Calculated properties

Task: estimate the PET-OMat-S (machine-learned potential) result for SrMgAuSi₂ (I4̄m2) (remark: without LO-TO splitting).
Answer: highest Γ-point phonon frequency 402 cm⁻¹

Q: What does r2SCAN+D3(BJ) give for AuC₂N₃ (Cmcm) (remark: without LO-TO splitting)?
A: The highest Γ-point phonon frequency is 2436 cm⁻¹.

Task: estimate the DFT-PBEsol result for In₄Ga₃P₃As₄ (R3m) (remark: without LO-TO splitting).
Answer: highest Γ-point phonon frequency 353 cm⁻¹

Q: What does SevenNet-0 (machine-learned potential) give for Au₂PdIn (I4̄m2) (remark: without LO-TO splitting)?
A: The highest Γ-point phonon frequency is 119 cm⁻¹.

Q: What does MACE-MPA-0 (machine-learned potential) give for Nb₄Rh₄Ga₂BiSb (I4̄) (constrained to the Nb₄Co₄Ga₂BiSb lattice) (remark: without LO-TO splitting)?
A: The highest Γ-point phonon frequency is 316 cm⁻¹.

Task: estimate the DFT-PBEsol result for magnesium boronitride (Mg₃BN₃) (P4/mmm) (remark: without LO-TO splitting).
Answer: highest Γ-point phonon frequency 1741 cm⁻¹

Q: What does MACE-MPA-0+D3(BJ) (machine-learned potential) give for Ga₅P₂As₂Sb (C2) (remark: without LO-TO splitting)?
A: The highest Γ-point phonon frequency is 357 cm⁻¹.

Task: estimate the BEEF-vdW result for spinel LiTi2O4 (Fd-3m) (remark: without LO-TO splitting).
Answer: highest Γ-point phonon frequency 616 cm⁻¹
Experimentally, LiTi2O4 (Fd-3m) has a highest zone-centre phonon of 625 cm⁻¹ (at 294 K, by Raman scattering, on a single-crystalline film).